r2SCAN+rVV10 predicts that CdF4 [C2/m] has a mean electron effective mass of 2.80 m_e.
r2SCAN+rVV10 predicts that C2H12F6N2Si [C2/c] has a mean electron effective mass of 1.00 m_e.
r2SCAN+rVV10 predicts that monoclinic IrF5 [C2/c] has a mean electron effective mass of 26.00 m_e.
DFT-r2SCAN predicts that tetragonal SnCsF5 [P4/mmm] has a mean electron effective mass of 0.73 m_e.
vdW-DF gives hexagonal CdKGeO3F [P-6m2] a mean electron effective mass of 0.31 m_e.
r2SCAN+rVV10 gives triclinic Sr(OH)Br·4H2O [P-1] a mean electron effective mass of 0.47 m_e.
rev-vdW-DF2 predicts that tetragonal CuKC2 [P4/mmm] has a mean electron effective mass of 0.54 m_e.
DFT-r2SCAN predicts that trigonal ZnTlKF6 [P-31c] has a mean electron effective mass of 0.88 m_e.
DFT-r2SCAN gives tetragonal NpAgK2O6 [I4/mmm] a mean electron effective mass of 2.10 m_e.
r2SCAN+rVV10 gives C10H6CdN12 [I41/amd] a mean electron effective mass of 6.90 m_e.
r2SCAN+rVV10 gives tetragonal SnKCs2Br6 [I4/m] a mean electron effective mass of 3.80 m_e.
r2SCAN+rVV10 gives trigonal SnBiKI6 [P312] a mean electron effective mass of 1.00 m_e.
DFT-r2SCAN predicts that monoclinic Pu3HgCs2O12 [C2/m] has a mean electron effective mass of 11.00 m_e.
r2SCAN+U+rVV10 gives monoclinic In2MnI8 [C2/m] a mean electron effective mass of 0.57 m_e.
DFT-HSE06 gives wurtzite InP [P6_3mc] a mean electron effective mass of 0.09 m_e. When InP (P63mc) is measured, the electron mass is 0.078 m_e (nanostructure, along c, magneto-photoluminescence up to 29 T).
r2SCAN-L predicts that orthorhombic Ba3SSe2 [Immm] (remark: doubtful) has a mean electron effective mass of 0.45 m_e.
HSEsol gives trigonal Al6Te2Se3S [P3m1] (-2% biaxial strain in the (0001) plane) a mean electron effective mass of 0.46 m_e.
r2SCAN+rVV10 predicts that FrAlP2S7 [C2] has a mean electron effective mass of 1.40 m_e.
DFT (LDA) predicts that triclinic BiSbNb2O8 [P-1] has a mean electron effective mass of 1.56 m_e.
LAK gives monoclinic Hg2PtPd2O8 [C2/m] (remark: doubtful) a mean electron effective mass of 1.14 m_e.
r2SCAN+rVV10 gives C10H8Cl2Cu2N2 [P-1] a mean electron effective mass of 9.90 m_e.
r2SCAN+U gives Rb2KMnO4 [Imm2] a mean electron effective mass of 5.90 m_e.
DFT-r2SCAN predicts that Pb3SSeTe [P3m1] (remark: doubtful) has a mean electron effective mass of 0.16 m_e.
r2SCAN+rVV10 predicts that monoclinic Np2ScNa3Se6 [C2/m] has a mean electron effective mass of 0.43 m_e.